Laboratory data

LiCrS2 (filled CdI2 type, P-3m1, Z = 1, 293 K) by measurement -> cell volume 62.72 Å³, or 15.68 Å³ per atom
TaS2 (4Hb, P63/mmc, Z = 4) by measurement -> cell volume 227.1 Å³, or 18.93 Å³ per atom
Cs3Mo2Br9 (P63/mmc, Z = 2, diffraction) by measurement -> cell volume 925.8 Å³, or 33.06 Å³ per atom
ErNiSn (Pnma, Z = 4, diffraction) by measurement -> cell volume 238.5 Å³, or 19.88 Å³ per atom
Mg2Ge (CaF2 type, Fm-3m, Z = 4, X-ray powder diffraction) by measurement -> cell volume 256.8 Å³, or 21.40 Å³ per atom
YAg (Pm-3m, 2 atoms per cell, diffraction) by measurement -> cell volume 47.05 Å³, or 23.52 Å³ per atom
K2FeH2Cl5O (Pnma, Z = 4, 15 K, diffraction) by measurement -> cell volume 907.3 Å³, or 20.62 Å³ per atom
Nb3Ge (A15, Pm-3n, 8 atoms per cell) by measurement -> cell volume 135 Å³, or 16.88 Å³ per atom
V5Si3 (I4/mcm, 32 atoms per cell, diffraction) by measurement -> cell volume 422.8 Å³, or 13.21 Å³ per atom
Mg2Ge (antifluorite, Fm-3m, Z = 4, 298 K) by measurement -> cell volume 259.7 Å³, or 21.64 Å³ per atom
NdRhZn (Pnma, 24 atoms per cell, single crystal, single-crystal X-ray diffraction) by measurement -> cell volume 474.4 Å³, or 19.77 Å³ per atom
AgIn5Te8 (P-42m, 14 atoms per cell, powder X-ray diffraction) by measurement -> cell volume 476.6 Å³, or 34.05 Å³ per atom
Y (β, bcc, Im-3m, 2 atoms per cell) by measurement -> cell volume 69.43 Å³, or 34.71 Å³ per atom
TlBr (Pm-3m, Z = 1, 99.999% purity) by measurement -> cell volume 63.32 Å³, or 31.66 Å³ per atom
MnO2 (spinel (λ), Fd-3m, 48 atoms per cell) by measurement -> cell volume 517.6 Å³, or 10.78 Å³ per atom
SiO2 (low quartz (α quartz), P3121, 9 atoms per cell) by measurement -> cell volume 113 Å³, or 12.55 Å³ per atom